Computed values

compound; space group; theory; cell volume per atom [A^3/atom]; experiment
orthorhombic Mg2Zn2STeSe2; Pmm2; r2SCAN; 25.1; -
rhombohedral KPt2Se3; R-3m; r²SCAN+rVV10; 24.9; -
hexagonal HfZr2TiN4; P-6m2; PET-MAD-S 1.6 (machine-learned potential); 11.3; -
trigonal AgRhAsO6; P-31c; r2SCAN; 11.2; -
WIr2Ga; P4/mmm; PBEsol; 14.2; -
rhombohedral Li6TaTe4I3; R3; PBE0; 32.4; -
Hf2Ti5; R-3m; PBEsol; 18.1; -
tetragonal Na2Ti2Sb2O; I4/mmm; HSEsol; 19.9; volume = 20.40 Å³/atom (diffraction)